{"formula": "V₃Mn₄Si", "sg": "R3̄m", "case": "-2% uniaxial deformation along [11̄00]", "xc": "PBEsol+DMFT", "maximum dynamically screened moment of a d shell in the paramagnetic state [μB]": 0.312, "instantaneous d-shell moment (maximum over sites) [μB]": 1.890, "m*/m_band": 1.369}
{"formula": "CuPt-ordered GaAs₀.₅P₀.₅", "case": "at 300 kelvin", "experimental value": "GaAs0.5P0.5 (alloy, F-43m): thermal conductivity 0.14 W/(cm K) (polycrystal, 273 K, Te-, Se- or Si-doped, n = 2-4e18 cm-3)", "xc": "r²SCAN", "κ_lat (a axis) [W/(m·K)]": 43, "κ_lat (b axis) [W/(m·K)]": 43, "κL,c [W/(m·K)]": 39}
{"formula": "MnFe₃Ni₁₂", "sg": "P4/mmm", "case": "-0.5% uniaxial deformation along [110]", "xc": "GGA-PBEsol", "density of states N(E) averaged over approximately EF ± 0.4 eV [states/eV per atom]": 0.841, "spin polarization near EF [%]": -38.18, "largest single-site spin moment (m_max) [μB]": 3.205, "energy difference ΔE with respect to the unstrained lattice [meV per atom]": 0.264, "uniaxial tensile stress (negative in compression) [GPa]": -1.542}
{"formula": "CdI2-type hafnium(IV) selenide", "case": "Sc_Hf", "xc": "HSE", "acceptor ionization energy (0/-) [eV]": 0.01, "(0/-) thermodynamic transition level below the conduction band edge [eV]": 1.16}
{"formula": "Eu₂YbAsCl₃", "sg": "P4/mmm", "xc": "r2SCAN+rVV10", "magnitude of the spin contribution to the europium magnetic moment in the presence of SOC [μB]": 6.78, "net spin moment with SOC [μB per formula unit]": 14.00}
{"formula": "GaAl₂N₃", "sg": "Imm2", "xc": "GGA-PBEsol", "lowest optical phonon frequency at Γ (imaginary shown as negative) [cm⁻¹]": 211.2, "Tr(κL)/3 at room temperature [W/(m·K)]": 105.7, "direction-averaged lattice contribution to the thermal conductivity at room temperature with every element isotopically pure [W/(m·K)]": 110.7}
{"formula": "YAuO₂", "sg": "R3̄m", "xc": "SevenNet-0 (machine-learned potential)", "V/N [Å3/atom]": 17}
{"formula": "HfNiCuIn", "sg": "F4̄3m", "xc": "r²SCAN", "elastic constant C11 [GPa]": 196, "elastic constant C12 [GPa]": 126, "elastic constant C44 [GPa]": 87.3}
{"formula": "Cs4AuSb", "sg": "C2/c", "xc": "r²SCAN", "hull distance [meV per atom]": 33, "cohesive energy of the solid [eV atom⁻¹]": 1.91, "ρ [g/cm^3]": 4.69, "spin-orbit-corrected formation energy per atom [eV atom⁻¹]": -0.441}
{"formula": "Ba₃(BO₃)P", "sg": "P6₃/mmc", "case": "O_P, defect formation energy minimized over growth conditions", "xc": "r2SCAN with HSE06 band edges", "E_f(q = 0, EF = E_VBM) [eV]": 1.62, "E_f(q = -1, EF = E_VBM) [eV]": 3.61}
{"formula": "Hf₂Pd", "sg": "I4/mmm", "xc": "PBEsol+SOC", "electron-phonon coupling parameter λep": 0.33, "relative contribution of the three lowest phonon branches to λ [%]": 54, "SC transition temperature (Tc) [K]": 0.00, "Tc^aniso [K]": 0.00, "phonon-enhanced Sommerfeld coefficient [mJ/(K² mol of formula units)]": 5.3, "N_↑(EF) + N_↓(EF) [per eV per atom]": 0.56}
{"formula": "GdAmV₂O₈", "sg": "I4̄m2", "xc": "r²SCAN", "shortest V–O bond length [Å]": 1.71, "shortest Gd–O bond length [Å]": 2.36, "shortest Am–O bond length [Å]": 2.37}
{"formula": "La₂Ni₂Al", "sg": "Immm", "xc": "r²SCAN", "modulus of rigidity (G) [GPa]": 23.5, "elastic modulus [GPa]": 63.7, "Poisson ratio": 0.36, "ρ [g/cm^3]": 6.72, "bulk modulus of elasticity [GPa]": 72.7, "universal elastic anisotropy index": 0.32}
{"formula": "PdPuOTe₂", "sg": "P4/nmm", "xc": "r²SCAN", "Fermi-level DOS projected onto Pd 4d orbitals (per eV per Pd atom)": 0.32, "Fermi-level DOS projected onto Pu 6d orbitals (per eV per Pu atom)": 0.11, "Fermi-level DOS projected onto Pu 5f orbitals (per eV per Pu atom)": 3.16, "Fermi-level DOS projected onto O 2p orbitals (per eV per O atom)": 0.067, "Fermi-level DOS projected onto Te 5s orbitals (per eV per Te atom)": 0.025, "Fermi-level DOS projected onto Te 5p orbitals (per eV per Te atom)": 0.44}
{"formula": "glassy Ge–Te–S (5 at.% Ge, 45 at.% Te and 50 at.% S)", "xc": "r2SCAN+rVV10", "remark": "a learned potential made the glass", "mass density [g/cm^3]": 4.18}
{"formula": "Na₃SiO₃(OH)·H₂O", "sg": "P2₁/c", "xc": "r²SCAN", "electronic part of the relative permittivity (εel)": 2.33, "vibrational part of the static dielectric constant": 3.38, "n": 1.53, "birefringence magnitude": 0.036, "sub-bandgap reflectance": 0.043, "electronic polarisability [Å³ per formula unit]": 9.11}
{"formula": "NH₄Ge₃O₄(BO₄)", "sg": "P1̄", "case": "conduction electrons", "xc": "r2SCAN+SOC", "maximum PF/τ at room temperature [×10¹⁰ W/(m K² s)]": 2.9, "maximum PF/τ at 600 K [×10¹⁰ W/(m K² s)]": 7.9, "maximum PF/τ at 900 K [×10¹⁰ W/(m K² s)]": 14}
{"formula": "Ca₂PdAl₃", "sg": "R3̄m", "xc": "TM", "formation enthalpy [eV atom⁻¹]": -0.5}
{"formula": "Fe₂Co₃Pt₅", "sg": "P4/mmm", "xc": "HSE12", "magnetization M [μ_B/atom]": 1.5}
{"formula": "CsFeIO₆", "sg": "P312", "xc": "r2SCAN shifted to the HSE06 gap", "long-wavelength index of refraction": 2.02, "electronic part of the relative permittivity (εel)": 4.09, "refractive index at a wavelength of 589 nm": 1.89, "birefringence Δn at long wavelengths": 0.313, "birefringence at 589 nm": 0.386, "photon energy hν at the 1 per micron onset of direct absorption [eV]": 1.79}
{"formula": "alpha-quartz SiO2", "sg": "P3221", "case": "S on O's site next to interstitial H", "xc": "r²SCAN", "remark": "the host may rearrange around S_O–H_i(+2)", "pairing energy for (S_O–Hᵢ) (q = +2) from S_O (q = +1) + Hᵢ (q = +1) (isolated defects minus complex) [eV]": -0.99}
{"formula": "calcium stannate (0001) (R3̄) covered by aluminum nitride (112̄0) (P6₃mc)", "xc": "r2SCAN+rVV10", "work of separation per unit area [J/m²]": 1.35, "smallest cross-interface atomic separation [Å]": 1.90, "interface dipole barrier [eV]": 3.15}
{"formula": "Ir₃B₂", "sg": "Imma", "xc": "r²SCAN", "modulus of rigidity (G) [GPa]": 109, "elastic modulus [GPa]": 293, "Poisson ratio": 0.34, "ρ [g/cm^3]": 17, "bulk modulus of elasticity [GPa]": 315, "universal elastic anisotropy index": 2.8}
{"formula": "FeNbO₃F", "sg": "P2₁/m", "xc": "r2SCAN+U", "hull distance [meV per atom]": 26, "ρ [g/cm^3]": 4.78}
{"formula": "I-4 Cu2ZnGeTe4(001) on Fd-3m Si(100)", "xc": "r2SCAN+rVV10 with HSE06 band edges", "valence band offset ΔEv (positive if lower in Si) [eV]": 0.329, "conduction band offset ΔEc (positive if lower in Si) [eV]": -0.397}
{"formula": "La₃OsO₇", "sg": "Cmcm", "xc": "r2SCAN shifted to the HSE06 gap", "real part of the refractive index for E ∥ a at 589 nm": 2.30, "RI at 589 nm (along b)": 2.27, "real part of the refractive index for E ∥ c at 589 nm": 2.53}
{"formula": "Mg₈Zr", "sg": "I4/mmm", "xc": "r²SCAN", "Zr 4d orbital occupancy per atom": 3.9, "normalized first moment of the occupied Zr 4d projected density of states about EF [eV]": -1.13}
{"formula": "SrCuGaAl", "sg": "R3m", "xc": "r²SCAN", "elastic constant C11 [GPa]": 131, "elastic constant C12 [GPa]": 42.5, "elastic constant C13 [GPa]": 25.2, "elastic constant C33 [GPa]": 80.1, "elastic constant C44 [GPa]": 26.6, "elastic constant C14 [GPa]": 3.8}
{"formula": "copper indium diselenide (110) (I4̄2d) covered by copper(110) (Fm3̄m)", "xc": "r2SCAN+rVV10", "smallest cross-interface atomic separation [Å]": 2.31, "interface dipole barrier [eV]": -0.193}
{"formula": "ordered Mg₀.₇₅Zn₀.₂₅O", "sg": "Pm3̄m", "case": "conduction electrons", "xc": "r2SCAN+SOC", "absolute Seebeck coefficient S(T = 300 K) at doping level N = 1e+18 cm⁻³ [uV/K]": -341, "absolute Seebeck coefficient S(T = 300 K) at doping level N = 1e+19 cm⁻³ [uV/K]": -157, "absolute Seebeck coefficient S(T = 300 K) at doping level N = 1e+20 cm⁻³ [uV/K]": -43}
{"formula": "Pd₂As", "sg": "Amm2", "experimental value": "Pd2As (Cmc21): volume 14.98 Å³/atom (diffraction)", "xc": "r²SCAN", "V/N [Å3/atom]": 16}
{"formula": "TaRe", "sg": "Pm3̄m", "xc": "r²SCAN", "ρ [g/cm^3]": 18.84, "cohesive energy of the solid [eV atom⁻¹]": 8.26, "total DOS at the Fermi energy [per eV per atom]": 0.207}